Simulation summary

With r²SCAN, we obtain for tetragonal KZrF5 in I-4m2 a computed minimum direct energy gap of 7.03 eV.

Calculations on C15 NpIr2 with r²SCAN yield a volume of 18 Å³ per atom. Measurements on it find a volume of 17.64 Å³/atom (diffraction).

With r2SCAN+rVV10, we obtain for monoclinic CaTh2Br6 in C2/m a crystal density of 5.86 g cm⁻³, a decomposition energy ΔE_d (compound minus competing phases) of 218 meV per atom, a crystal binding energy relative to isolated atoms of 4.27 eV per atom and a N(E_F) of 0.49 per eV per atom.

With PET-OMat-S (machine-learned potential), we obtain for rock-salt BaSe in Fm-3m (-3% uniaxial strain along [111]) a strain energy per atom of 4.111 meV per atom and an axial stress under uniaxial loading (tensile positive) of -1.131 GPa.

Calculations on Cd2SSe in R3m with PBEsol yield a computed band gap of 0.6 eV.

Calculations on ZnO (-0.8% biaxial strain in the (0001) plane) with PBEsol yield a lowest optical phonon frequency at Γ (imaginary shown as negative) of 85.23 1/cm, an average κ_L at 300 K of 46.94 W m-1 K-1, a 300 K lattice thermal conductivity (LTC) transverse to the c axis of 43.72 W m-1 K-1, a κ_L along the c axis at 300 K of 53.36 W m-1 K-1 and a κ_l,avg (300 K, no isotope scattering) of 52.27 W m-1 K-1. When unstrained ZnO (P63mc) is measured, the thermal conductivity is 54 W/(m K) (300 K, handbook value) and the thermal conductivity is 54 W/(m K) (single crystal, along c, 300 K). When unstrained ZnO (wurtzite, P63mc) is measured, the thermal conductivity is 60 W/(m K) (in the basal plane).

With r2SCAN+rVV10, we obtain for Au2HgSn3 in P63/mcm a total magnetic moment per atom of 0.0 μB per atom.

With r²SCAN, we obtain for hexagonal CsTc3Sb5 in P6/mmm a formation energy from the elements of -0.1 eV per atom.

With r2SCAN+rVV10, we obtain for orthorhombic LiMnVO4 in Imma a site magnetic moment (max.) of 3.98 μ_B, a net magnetization of 0.00 T and an E(lowest non-FM order) − E(FM) of -32 meV per magnetic atom.

With r2SCAN+rVV10, we obtain for orthorhombic LiSr2Sn3 in Cmcm a volume of 32 Å³ per atom.

Calculations on SrAuGa2Si in I4mm with PBE yield a total magnetic moment per atom of 0.0 μB per atom.

Calculations on CoRuSbO6 in P42nm with r2SCAN+U yield a volume of 11 Å³ per atom.